[r2SCAN] CdPbAs2 in Ama2: E_f = -0.05 eV/atom
[PET-MAD-S 1.6 (machine-learned potential)] orthorhombic YSc6GaN8 in Cmmm: E_f = -1.90 eV/atom
[PBEsol+D3(BJ)] tetragonal CuTlS2 in P-4m2: E_f = -0.31 eV/atom [experimental value: CuTlS2 (I-42d): formation enthalpy -98.61 kJ/mol, or -0.2555 eV/atom (298 K, EMF with liquid electrolyte)]
[LDA] tetragonal red lead in P4_2/mbc: E_f = -1.24 eV/atom [experimental value: formation enthalpy -718.4 kJ/mol (298.15 K)]
[PBEsol] trigonal BaPdSbO6 in P312: E_f = -1.41 eV/atom
[r²SCAN+rVV10] monoclinic Mg2Ti(CN2)N2 in C2/m: E_f = -0.96 eV/atom
[r²SCAN+rVV10] monoclinic RbNa2Te4 in C2/c: E_f = -0.73 eV/atom
[r²SCAN+U] tetragonal CaCrF4 in I4/mcm: E_f = -3.50 eV/atom
[BLYP] B1 praseodymium arsenide: E_f = -1.52 eV/atom [experimental value: formation enthalpy -73.4 kcal/mol (NaCl structure)]
[r2SCAN] cubic Ti3Pt in Pm-3n: E_f = -0.70 eV/atom
[HSE06] rhombohedral LaYP2 in R-3m (remark: doubtful: it includes the strain energy of another functional's geometry): E_f = -1.81 eV/atom
[r2SCAN] α-ThSi2-type lanthanum disilicide: E_f = -0.70 eV/atom [experimental value: formation enthalpy -44.4 kcal/mol (298 K)]
[r2SCAN] trigonal LaY2P3 in P-3m1: E_f = -1.84 eV/atom
[r2SCAN] orthorhombic ScZr3Fe in Pnma: E_f = 0.06 eV/atom
[MACE-MPA-0 (machine-learned potential)] orthorhombic MnFeB2 in Amm2: E_f = -0.48 eV/atom
[r2SCAN] rhombohedral ordered K0.2Na0.8I in R-3m: E_f = -1.64 eV/atom